{"compound": "TlIrCl6", "space_group": "R-3m", "method": "r²SCAN+rVV10 shifted to the HSE06 gap", "calculated absorption edge offset above Eg [eV]": 0.27, "direct optical absorption onset E_onset at 10 μm⁻¹ [eV]": 2.21, "direct-transition absorption coefficient α(589 nm) [per μm]": 1.3, "ideal solar cell efficiency for a 0.5 μm thick absorber with direct absorption only [%]": 18.2}
{"compound": "Ba2SrSb2", "space_group": "P-3m1", "method": "r²SCAN+rVV10", "frequency of the highest phonon mode [1/cm]": 145, "zone-center wavenumber νLO of the highest longitudinal mode [1/cm]": 145, "DOS-weighted average phonon frequency ωav [1/cm]": 84, "Debye temperature ΘD based on the mean phonon frequency ⟨ω⟩ [K]": 160, "largest phonon band gap [1/cm]": 0, "phonon zero-point energy EZP [meV atom⁻¹]": 15.5}
{"compound": "HfTiCoIn", "space_group": "P4mm", "method": "DFT-r2SCAN", "D(E) averaged from about 0.2 eV below to about 0.2 eV above EF [states/eV per atom]": 0.811, "average Fermi velocity [10⁵ m/s]": 2.612, "spin polarisation of the electronic states near the Fermi level [%]": 8.95, "maximum spin magnetic moment on a single atom [μ_B]": 1.262}
{"compound": "TaNbPt2Ga2", "space_group": "Pm", "method": "DFT-HSE06", "calculated minimum vertical gap between the valence and conduction bands [eV]": 1.26, "calculated energy gap including spin-orbit interaction [eV]": 1.14, "calculated smallest direct gap including spin–orbit coupling (SOC) [eV]": 1.14}
{"compound": "LiGa(NH2)4", "space_group": "P21", "method": "r²SCAN+rVV10", "calculated minimum vertical gap between the valence and conduction bands [eV]": 3.51}
{"compound": "AgIrF6", "space_group": "C2/m", "method": "r²SCAN shifted to the HSE06 gap", "index of refraction for c-polarized light (589 nm)": 1.24, "refractive index at 589 nm for light polarized along b": 0.83, "n(589 nm) for E ⊥ bc": 2.63}
{"compound": "AuIrS2", "space_group": "P63/mmc", "method": "DFT-HSE06", "clamped-ion dielectric permittivity ε(∞)": 9.22, "index of refraction (n)": 3.04, "double refraction": 0.067, "reflectance R (hν < Eg)": 0.255, "high-frequency polarizability α∞ [Å³ per formula unit]": 13.4}
{"compound": "Cu2InGaS4", "space_group": "I-4", "system": "+1.5% uniaxial strain along [110]", "method": "DFT (LDA)", "V/N [A^3/atom]": 19}
{"compound": "barium metasilicate", "space_group": "P212121", "method": "DFT-r2SCAN", "frequency of the strongest Raman-active phonon [1/cm]": 594, "area percentage of the strongest Raman peak": 21, "scattering efficiency of the strongest Raman line [×10⁻⁹ per cm per sr]": 28, "total Raman scattering efficiency [×10⁻⁹ per cm per sr]": 130, "Tr(ε∞)/3": 2.84}
{"compound": "AgZn3", "space_group": "I4/mmm", "method": "DFT-r2SCAN", "ρ(300 K) [micro-ohm cm]": 7}
{"compound": "Na2S·5H2O", "space_group": "Cmcm", "method": "r²SCAN+rVV10 and r²SCAN", "electron Fröhlich coupling constant": 2.35, "electron polaron binding energy Ep [meV]": 128, "conduction-band polaron mass [m0]": 0.67, "mean energy of the longitudinal polar phonons [meV]": 53}
{"compound": "Ac2H2ClFI2", "space_group": "R3m", "system": "2 + 2 superlattice", "method": "rVV10", "V/N [A^3/atom]": 26}
{"compound": "In2GaAlSe4", "space_group": "C2", "system": "+3% biaxial strain in the (001) plane", "method": "DFT-PBEsol", "calculated Eg [eV]": 1.2}
{"compound": "TiNbI6", "space_group": "C2/m", "method": "r²SCAN+U+rVV10 shifted to the HSE06 gap", "calculated absorption edge offset above Eg [eV]": 0.08, "direct optical absorption onset E_onset at 10 μm⁻¹ [eV]": 1.52, "ideal solar cell efficiency for a 0.5 μm thick absorber with direct absorption only [%]": 27.5}
{"compound": "barium monosilicide", "space_group": "Cmcm", "method": "HISS", "V/N [A^3/atom]": 31, "observed": "volume = 30.97 Å³/atom (diffraction)"}
{"compound": "Hf5TiCuTe2", "space_group": "Amm2", "method": "vdW-DF2", "remark": "doubtful: it includes the strain energy of another functional's geometry", "formation enthalpy [eV/atom]": -0.1}